Simulation summary

Ag1 Cu3 Ga4 Pt8 [Immm] | CHGNet 0.3.0 (machine-learned potential) | atomic volume: 14.7 A^3/atom
Sr4ZnIn [P4/mmm] | MACE-MPA-0 (machine-learned potential) | atomic volume: 39.2 A^3/atom
Rb2K2ZnBi2 [R-3m] | rVV10 | atomic volume: 46.0 A^3/atom
Ge1 O1 [Pca2₁] | rVV10 | atomic volume: 16.9 A^3/atom
Bi2 O13 Zr5 [P2₁/c] | PBEsol | atomic volume: 12.9 A^3/atom
C1 O2 [R3̄c] | r²SCAN+D3(BJ) (remark: doubtful) | atomic volume: 13.9 A^3/atom [expt.: C1 O2 (Pa-3): volume 14.82 Å³/atom (150 K, diffraction)]
Ag1 Se1 Te1 Y1 [R3̄m] | MACE-MPA-0+D3(BJ) (machine-learned potential) | atomic volume: 26.5 A^3/atom
Ag3 Mg2 Zn3 [Pmmm] | r2SCAN | atomic volume: 16.4 A^3/atom
Mo4 Pt1 Rh1 [F4̄3m] | PBEsol | atomic volume: 15.4 A^3/atom
C1 F4 [Fdd2] | PBEsol+D3 | atomic volume: 12.4 A^3/atom [expt.: C1 F4 (C2/c): volume 13.32 Å³/atom (diffraction)]
Ag4 Sb1 Sn1 [P4/mmm] | PBEsol | atomic volume: 19.5 A^3/atom
Co1 S2 [Pa3̄] | PBE+U | atomic volume: 14.8 A^3/atom [expt.: volume 14.16 Å³/atom (295 K, diffraction)]
Hg5Se2Te3 [R3m], -0.75% uniaxial strain along [1-100] | r2SCAN | atomic volume: 33.0 A^3/atom
Ag1 Cl5 Cs6 [C2/m] | r²SCAN+rVV10 | atomic volume: 42.9 A^3/atom
F6 Ge1 Sn2 [P1̄] | r2SCAN | atomic volume: 17.7 A^3/atom
ordered Hf₀.₅Ti₀.₅Mo [Fm3̄m] | SevenNet-0 (machine-learned potential) | atomic volume: 17.3 A^3/atom